Task: estimate the PBEsol, quasi-harmonic to first order, at constant pressure result for B2Hf3N2 [R-3m].
Answer: heat capacity at constant pressure at 300 K by PBEsol 129.5 J/(mol K)

Task: estimate the a learned potential, harmonic, at constant volume, on a structure that the potential relaxed and DFT didn't result for CsF6HfNa [F-43m].
Answer: harmonic heat capacity at 298 K by a learned potential 197.1 J/(mol K)

Q: What does PBEsol, harmonic, at constant volume give for CsCuNd2Se4 [Cmcm]?
A: The harmonic heat capacity at 298 K by PBEsol is 193.6 J/(mol K).

Task: estimate the r2SCAN, harmonic result for Li8Ca3MgF16 [P4/nmm].
Answer: ratio of the lowest phonon gap's upper edge to its lower (1 if there is no gap) by r2SCAN 1, zero-point energy by r2SCAN 57.2 meV per atom and vibrational entropy at 298 K by r2SCAN 557 J/(mol K)

Task: estimate the PBEsol, quasi-harmonic to first order, at constant pressure, with the electrons' part, if any result for InLuRh2 [Fm-3m].
Answer: heat capacity at constant pressure at 300 K by PBEsol 98.8 J/(mol K)

Task: estimate the PBEsol+DMFT at 600 K with J = 1 eV and a fixed double counting, paramagnetic result for B20 MnSi [P213] (j: 1.0, double counting: fixed, kelvin: 600).
Answer: paramagnet's gap by DMFT 0.0 eV, mass enhancement by DMFT 3.5, electronic heat capacity coefficient γ by DMFT, per formula unit 22.3 mJ/(mol K²), paramagnet's largest lasting local moment along one axis by DMFT 1.5 μB and largest instantaneous local moment along one axis by DMFT 2.41 μB
Experimentally, MnSi (P213) has a band gap of 0 eV (a metal, no gap) and a Sommerfeld coefficient of 36 mJ/(mol K²).

Task: estimate the PBEsol+DMFT at 600 K with a fixed double counting result for NiAs-type NiSe (double counting: fixed, kelvin: 600).
Answer: magnetic ions' share of the states at the poorer edge of the gap by DMFT, taken as 0 if there is no gap or a wide band sets it 0.0 % and electronic heat capacity coefficient by DMFT 5.0 mJ/(mol K²)

Task: estimate the a learned potential, harmonic, on a structure that the potential relaxed and DFT didn't result for CsTlSnBr6 [F-43m] (element: Tl).
Answer: ratio of the lowest phonon gap's upper edge to its lower (1 if there is no gap) by a learned potential 1.11, zero-point energy by a learned potential 17.3 meV per atom, vibrational entropy at 298 K by a learned potential 476.1 J/(mol K) and mean frequency of Tl's vibrations by a learned potential 17 cm⁻¹

Task: estimate the a learned potential, harmonic, on a structure that the potential relaxed and DFT didn't result for BaBeO8Si3 [P3] (element: Ba).
Answer: ratio of the lowest phonon gap's upper edge to its lower (1 if there is no gap) by a learned potential 1.08, zero-point energy by a learned potential 98.0 meV per atom, vibrational entropy at 298 K by a learned potential 203 J/(mol K) and mean frequency of Ba's vibrations by a learned potential 90 cm⁻¹

Q: What does PET-OMAD-S (machine-learned potential) give for defect chalcopyrite In2Se4Zn?
A: The lowest optical phonon at the zone centre (negative if imaginary) is 65.43 cm⁻¹, the mean linear thermal expansion coefficient at 300 K is 6.795 10⁻⁶/K, the mean Grüneisen parameter at 300 K is 0.450, the heat capacity at constant pressure at 300 K is 167.72 J/(mol K) and the entropy at 298.15 K is 281.19 J/(mol K).

Q: What does a learned potential, quasi-harmonic to first order, at constant pressure, on a structure that the potential relaxed and DFT didn't give for LaMgRh2 [Fm-3m]?
A: The heat capacity at constant pressure at 300 K by a learned potential is 97.6 J/(mol K).

Task: estimate the a learned potential, harmonic, at constant volume, on a structure that the potential relaxed and DFT didn't result for Ca3LiO6Sb [R-3c] (element: Sb).
Answer: harmonic heat capacity at 298 K by a learned potential 217 J/(mol K)

Task: estimate the PBEsol, quasi-harmonic to first order, at constant pressure result for BaIn2O4 [P21/m].
Answer: heat capacity at constant pressure at 300 K by PBEsol 149.1 J/(mol K)

Q: What does PET-OMAD-S (machine-learned potential) give for half-Heusler LiZnAs [F-43m]?
A: The mean linear thermal expansion coefficient at 300 K is 17.27 10⁻⁶/K, the mean Grüneisen parameter at 300 K is 1.358, the heat capacity at constant pressure at 300 K is 69.45 J/(mol K) and the entropy at 298.15 K is 90.18 J/(mol K).

Task: estimate the PBEsol, harmonic, at constant volume result for InLiPb2S4 [C2/m].
Answer: harmonic heat capacity at 298 K by PBEsol 189.6 J/(mol K)

Q: What does a learned potential, harmonic, at constant volume, on a structure that the potential relaxed and DFT didn't give for Br6Ca2Sr [Pbcn]?
A: The harmonic heat capacity at 298 K by a learned potential is 217.8 J/(mol K).

Q: What does DFT-PBEsol give for B2 CdLu?
A: The mean linear thermal expansion coefficient at 300 K is 12.48 10⁻⁶/K, the mean Grüneisen parameter at 300 K is 1.478, the heat capacity at constant pressure at 300 K is 51.00 J/(mol K) and the entropy at 298.15 K is 97.46 J/(mol K).

Q: What does PBEsol with the coupling to phonons give for beta-B2Mo?
A: The Sommerfeld coefficient γ is 3.06 mJ/(mol K²).
Experiment gives B2Mo (phase not stated) a Sommerfeld coefficient of 3.39 mJ/(mol K²).

Q: What does r2SCAN, harmonic give for SrRu2Si2 [I4/mmm]?
A: The ratio of the lowest phonon gap's upper edge to its lower (1 if there is no gap) by r2SCAN is 1.26, the zero-point energy by r2SCAN is 43.1 meV per atom, the vibrational entropy at 298 K by r2SCAN is 135.5 J/(mol K) and the harmonic heat capacity at 298 K by r2SCAN is 110.5 J/(mol K).

Q: What does PET-OMAD-S (machine-learned potential) give for defect chalcopyrite Al2HgSe4?
A: The lowest optical phonon at the zone centre (negative if imaginary) is 48.05 cm⁻¹, the mean linear thermal expansion coefficient at 300 K is 9.938 10⁻⁶/K, the mean Grüneisen parameter at 300 K is 0.696, the heat capacity at constant pressure at 300 K is 162.19 J/(mol K) and the entropy at 298.15 K is 257.25 J/(mol K).

Task: estimate the harmonic phonons in HSE06 (as a correction to r2SCAN's) result for Li8MgNp2O12 [P-1] (element: Np).
Answer: ratio of the lowest phonon gap's upper edge to its lower (1 if there is no gap) by HSE06 1.03, zero-point energy by HSE06 66.0 meV per atom, vibrational entropy at 298 K by HSE06 419 J/(mol K), harmonic heat capacity at 298 K by HSE06 444 J/(mol K), mean frequency of Np's vibrations by HSE06 185 cm⁻¹ and mean force constant of Np by HSE06 977 N/m

Q: What does PBEsol, harmonic give for Au2BaSi2 [I4/mmm] (element: Au)?
A: The ratio of the lowest phonon gap's upper edge to its lower (1 if there is no gap) by PBEsol is 1.74, the zero-point energy by PBEsol is 27.2 meV per atom, the vibrational entropy at 298 K by PBEsol is 196.0 J/(mol K), the mean frequency of Au's vibrations by PBEsol is 81 cm⁻¹, the mean force constant of Au by PBEsol is 101 N/m and the root-mean-square displacement of Au along one axis at 0 K by PBEsol is 0.0356 Å.

Task: estimate the PET-OMAD-S (machine-learned potential) result for BaMg2P2 [P-3m1].
Answer: lowest optical phonon at the zone centre (negative if imaginary) 106.2 cm⁻¹, mean linear thermal expansion coefficient at 300 K 13.67 10⁻⁶/K, thermal expansion coefficient across the c axis at 300 K 12.60 10⁻⁶/K, thermal expansion coefficient along the c axis at 300 K 15.80 10⁻⁶/K, mean Grüneisen parameter at 300 K 1.415 and heat capacity at constant pressure at 300 K 116.40 J/(mol K)

Task: estimate the DFT-PBEsol result for half-Heusler AsCoZr.
Answer: lowest optical phonon at the zone centre (negative if imaginary) 222.8 cm⁻¹, mean electronic relative permittivity 18.01, mean linear thermal expansion coefficient at 300 K 7.597 10⁻⁶/K, mean Grüneisen parameter at 300 K 1.612, heat capacity at constant pressure at 300 K 69.54 J/(mol K) and entropy at 298.15 K 82.50 J/(mol K)

Q: What does DFT-PBEsol give for B1 IK?
A: The mean linear thermal expansion coefficient at 300 K is 40.85 10⁻⁶/K, the mean Grüneisen parameter at 300 K is 1.576, the heat capacity at constant pressure at 300 K is 52.12 J/(mol K) and the entropy at 298.15 K is 106.78 J/(mol K).
As measured, IK (Fm-3m) has a linear thermal expansion coefficient of 41 10⁻⁶/K (273 K), a Grüneisen parameter of 1.539 (rock salt, single crystal, 298 K, ultrasonic pulse), a heat capacity of 13.16 cal/(mol K) (298 K) and a standard entropy of 24.9 cal/(mol K) (298 K).

Q: What does DFT-PBEsol give for carobbiite (FK)?
A: The mean linear thermal expansion coefficient at 300 K is 32.61 10⁻⁶/K, the mean Grüneisen parameter at 300 K is 1.587, the heat capacity at constant pressure at 300 K is 49.40 J/(mol K) and the entropy at 298.15 K is 66.48 J/(mol K).
Experimentally, FK (Fm-3m) has a linear thermal expansion coefficient of 31.7 10⁻⁶/K (NaCl structure, 300 K, dilatometer), a Grüneisen parameter of 1.45 (298.15 K, thermodynamic), a heat capacity of 49 J/(mol K) (300 K) and a standard entropy of 67 J/(mol K) (298 K).

Q: What does PBEsol, harmonic give for Br3CdCs [Imma]?
A: The ratio of the lowest phonon gap's upper edge to its lower (1 if there is no gap) by PBEsol is 1, the zero-point energy by PBEsol is 13.5 meV per atom and the vibrational entropy at 298 K by PBEsol is 278.0 J/(mol K).

Q: What does PBEsol, harmonic give for La3Sb5Zr [P63/mcm]?
A: The ratio of the lowest phonon gap's upper edge to its lower (1 if there is no gap) by PBEsol is 1, the zero-point energy by PBEsol is 21.0 meV per atom and the vibrational entropy at 298 K by PBEsol is 378.9 J/(mol K).

Q: What does r2SCAN+rVV10, harmonic, at constant volume give for rock-salt ScSe (at: L)?
A: The harmonic heat capacity at 298 K by r2SCAN is 47.2 J/(mol K).

Task: estimate the harmonic phonons (r2SCAN+rVV10, with PBE+U's Born charges) result for AlMn2O6Rb [P-31m].
Answer: ratio of the lowest phonon gap's upper edge to its lower (1 if there is no gap) by r2SCAN 1.02, zero-point energy by r2SCAN 78.2 meV per atom, vibrational entropy at 298 K by r2SCAN 166 J/(mol K) and harmonic heat capacity at 298 K by r2SCAN 174 J/(mol K)

Q: What does r2SCAN, harmonic give for AcLiO4Zr [P4/nmm]?
A: The ratio of the lowest phonon gap's upper edge to its lower (1 if there is no gap) by r2SCAN is 1.05, the zero-point energy by r2SCAN is 58.4 meV per atom, the vibrational entropy at 298 K by r2SCAN is 156.1 J/(mol K) and the harmonic heat capacity at 298 K by r2SCAN is 140.7 J/(mol K).

Q: What does DFT-PBEsol give for monoclinic NbO4Y?
A: The lowest optical phonon at the zone centre (negative if imaginary) is 135.1 cm⁻¹, the mean linear thermal expansion coefficient at 300 K is 8.094 10⁻⁶/K, the mean Grüneisen parameter at 300 K is 1.423, the heat capacity at constant pressure at 300 K is 115.14 J/(mol K) and the entropy at 298.15 K is 111.30 J/(mol K).